Within vdW-DF3-opt2, TiSnS$_{2}$Se$_{2}$ (space group P1) is found to have a theoretical energy gap of 0.00 eV.
Experimentally, KSnAs (P63mc) has a band gap of 0.65 eV (powder, diffuse reflectance). KSnAs (space group P6$_{3}$mc) was studied in HSE06@PBE, where its theoretical energy gap equals 0.68 eV.